1. Fe₂BaSe₃ in Pnma: hybrid DFT (HSE06) spin moment at the Fe site 3.42 μB; vs experiment: ordered moment 2.8 μB (orthorhombic Pnma, powder, for Fe, neutron scattering)
2. BaTi2O5 in C2, (001) surface: DFT (r2SCAN) (remark: may be polar) surface energy σ 1.52 J m⁻²
3. CsNpS₂O₈ in P2₁/c: r²SCAN+U V_zz at the Cs nucleus -1.73 ×10²¹ V/m², EFG asymmetry (Cs) 0.90, magnitude of C_Q(Cs) 0.144 MHz, highest pure quadrupole resonance frequency of cesium 0.028 MHz
4. SnK₈Sb₄ in Fd3̄m: r²SCAN+rVV10 elastic constant C11 23.8 GPa, elastic constant C12 11.4 GPa, elastic constant C44 10.5 GPa